Computed values

According to HSE06, Si₂CN₄ [Aea2] has a unit-cell edge length a of 5.481 Å, a lattice parameter b of 13.90 Å, a cell parameter along the c axis of 4.854 Å, a crystallographic density D_x of 2.231 g/cm³ and a mean nearest-neighbour distance of 1.488 Å. In experiments on it, a = 5.44, b = 13.58, c = 4.81 Å (powder, diffraction, on the paper's own axes).
According to r²SCAN, half-Heusler HfPtGe has a unit-cell edge length a of 6.127 Å, a crystallographic density D_x of 12.88 g/cm³, a mean nearest-neighbour distance of 2.653 Å, a shortest Ge–neighbor distance in the first coordination shell of 2.653 Å and a maximum distance from Ge to its first-shell neighbors of 2.653 Å.